Simulation summary

Calculations on Sr₄Bi₆Se₁₃ in P2₁/m with r2SCAN + spin-orbit coupling yield a r2SCAN gap with the coupling of 0.33 eV.
Calculations on K₃Mg₂F₇ in I4/mmm with LAK yield a calculated band gap of 7.44 eV.
With r2SCAN, we obtain for the (211) surface plane of B2 NiAl (no spin) a surface energy of 2.07 J/m².
With r2SCAN+rVV10, we obtain for monolayer PtS2 on TaN(100) (remark: the sheet didn't stay whole) a spacing of 2.45 Å, a work function of the contact of 3.11 eV and a change of vacuum level on adding the sheet of 2.06 eV.
Calculations on BiRe2O6 in C2/c with HSE06 + spin-orbit coupling yield a undoped Seebeck coefficient (third, 300 K) of -2 μV/K, a undoped Seebeck coefficient (third, 600 K) of 2 μV/K and a undoped Seebeck coefficient (third, 900 K) of 6 μV/K.
Calculations on Nd₂O₂(CN₂) in P-3m1 with r2SCAN yield a shear modulus of 23.2 GPa, a Young's modulus of 65.1 GPa, a Poisson ratio of 0.41, a density of 5.44 g/cm³, a hydrostatic bulk modulus of 116 GPa and a universal anisotropy index of 6.4.
Calculations on LiTlHg₂Br₆ in C2/c with r2SCAN+rVV10 yield a band centre from the valence band top (filled shells, Br 4p) of -1.89 eV.
Calculations on SmCuSb₂ in P4/nmm with r2SCAN yield a bulk modulus of 75 GPa.
With r2SCAN, we obtain for VBe12 in I4/mmm a plasma frequency of 4.03 eV, a rms Fermi velocity of 6.18 ×10⁵ m/s, a resistivity times mean free path of 20.2 ×10⁻¹⁶ Ω m², a lowest plasma frequency of 3.29 eV, a highest plasma frequency of 5.19 eV and a resistivity times mean free path along best axis of 12.9 ×10⁻¹⁶ Ω m².
With r2SCAN+U, we obtain for alpha-FeMoO4 in C2/m a distance to the next valence band of its spin of 0.01 eV.
With r2SCAN, we obtain for Cs₂BaPu₃O₁₂ in P-1 a nearest neighbours (Pu–O) of 1.79 Å, a nearest neighbours (Ba–O) of 2.78 Å and a nearest neighbours (Cs–O) of 2.99 Å.
Calculations on CaMg₂Au₄Zn in R-3m with r2SCAN yield a plasma frequency of 5.52 eV, a rms Fermi velocity of 8.80 ×10⁵ m/s, a resistivity times mean free path of 15.0 ×10⁻¹⁶ Ω m², a lowest plasma frequency of 4.59 eV, a highest plasma frequency of 5.93 eV and a resistivity times mean free path along best axis of 13.4 ×10⁻¹⁶ Ω m².
With HSE06, we obtain for marcasite-type RuSb2 in Pnnm a calculated band gap of 0.49 eV. Experiment gives RuSb2 (Pnnm) a band gap of 0.29 eV (marcasite, single crystal, electrical resistivity).
With r2SCAN, we obtain for Cs₂NpNb₃O₁₂ in R-3m a field gradient Vzz (Cs) of 0.21 ×10²¹ V/m², a field gradient's asymmetry (Cs) of 0.00, a quadrupole coupling size (Cs) of 0.017 MHz, a highest NQR line (Cs) of 0.004 MHz, a field gradient Vzz (Np) of 2.85 ×10²¹ V/m² and a field gradient's asymmetry (Np) of 0.00.
With r2SCAN, we obtain for the (100) surface plane of Zr₅BN₄ in I4/m (terminated by half a plane of ZrN, with ZrB beneath and, on the other side, terminated by half a plane of ZrN, with ZrN, ZrN and ZrN beneath) a mean surface energy of 2.10 J/m² and a mean tensile surface stress averaged over directions of 1.8 N/m.
Calculations on Ca3Al3NbSi2O14 in P321 with r2SCAN yield a largest shear thickness coupling k2 of 2.8 %, a largest clamped film e31f of 0.73 C/m² and a largest harvesting figure of 4.3 GPa.